DFT results

As measured, MgO (Fm-3m) has a band gap of 7.7 eV (rock salt). At the hybrid DFT (HSE06) level, rock-salt magnesia shows a computed band gap of 6.48 eV. According to hybrid DFT (HSE06), NaMgF3 (sodium magnesium trifluoride) (P4/mbm) has a computed band gap of 8.82 eV. At the r2SCAN+rVV10 level, Fr2CsAgAt4 (I-42m) shows a density of 6.46 g/cm³ and an energy above competing phases of 51 meV/atom. At the r2SCAN+rVV10 level, Ac2PbSb4 (P-4m2) shows a formation energy of -0.82 eV per atom. According to hybrid DFT (HSE06), Li4FeH6 (Im-3m) has a computed band gap of 3.91 eV. Measurements on unstrained BN (cubic (zincblende), F-43m) find a band gap of 6.0 eV (indirect). According to RPBE, BN (F-43m) (+2% biaxial strain in the (111) plane, other dimensions held) has a computed band gap of 4.49 eV. According to hybrid DFT (HSE06), Ga3SbP2 (Imm2) has a volume of 22.9 Å³ per atom. According to DFT (r2SCAN), Be3ZnPo4 (I-42m) (remark: without LO-TO splitting) has a highest zone-center phonon frequency of 467 cm⁻¹. Experimentally, unstrained LiO (P63/mmc) has an optical gap of 3.0 eV (powder, 295 K, UV/Vis diffuse reflectance). According to PBE+D4, hexagonal LiO (P63/mmc) (-3% biaxial strain in the (11-20) plane) has a computed smallest direct gap of 2.393 eV. According to DFT (r2SCAN), K2SrIr (P-3m1) (remark: the magnetic order is undecided) has a largest atomic moment of 0.59 μB, a magnetisation of 0.00 T, a size of the spin polarisation at Fermi level of 0.0 % and a lead of parallel spins over the best other order of -2 meV per magnetic atom. At the DFT (PBEsol) level, rutile-type rhodium(IV) oxide (100) (slab thickness = 8.9 Å) shows a work function of 6.35 eV. At the DFT (PBE) level, hexagonal tantalum diboride (under 9 GPa pressure) shows a density of states within about 0.2 eV of the Fermi level of 0.339 states/eV per atom and a mean Fermi velocity of 8.769 10⁵ m/s. At the r2SCAN+U level, NiRh2O4 (Imma) shows a computed band gap of 1.12 eV. According to DFT (PBE), BPSe4 (I-4) has a lowest optical phonon at the zone centre (negative if imaginary) of 69.56 cm⁻¹. At the rev-vdW-DF2 level, NaHCl2 (P63/mmc) shows a net magnetic moment of 0.00 μB per atom. At the hybrid DFT (HSE06) level, LiCN (P63mc) shows a computed least direct gap of 6.62 eV.